Calculated properties

monoclinic ordered In$_{0.4}$Ga$_{0.6}$As (Cm)
functional: PBEsol+D3
remark: doubtful: the gap is so narrow that the bands may be crossed or inverted
calculated lowest direct bandgap: 0.038 eV
lab value: In0.4Ga0.6As (alloy, F-43m): band gap = 0.9 eV (polycrystal, direct, n-type, extrapolated to 0 K, optical absorption)

rutile GeO$_{2}$
functional: r2SCAN
C$_{11}$: 328 GPa
C$_{12}$: 186 GPa
C$_{13}$: 179 GPa
C$_{33}$: 586 GPa
C$_{44}$: 158 GPa
C$_{66}$: 262 GPa
lab value: C11 = 337.2 GPa (single crystal, ultrasonics), C12 = 188.2 GPa (rutile structure, 298 K), C13 = 187.4 GPa (single crystal, ultrasonics), C33 = 599.4 GPa (single crystal, ultrasonics), C44 = 161.5 GPa (single crystal, ultrasonics), C66 = 258.4 GPa (rutile structure, 298 K)

monoclinic ordered Sr$_{0.25}$Ca$_{0.75}$VO$_{3}$ (Pm)
functional: r²SCAN+U
largest spin magnetic moment in an atom-centered sphere: 0.75 μ_B
average spin splitting in the highest 1 eV of occupied states: 0.006 eV
avg. spin splitting (CBM to CBM + 1 eV): 0.007 eV
energy change from the most favourable altermagnetic order to the most favourable competing order: 8.4 meV per magnetic atom

rhombohedral CoNi$_{2}$Ag (R$\bar{3}$m)
functional: r²SCAN-L
remark: doubtful: it includes the strain energy of another functional's geometry
heat of formation: 0.2 eV/atom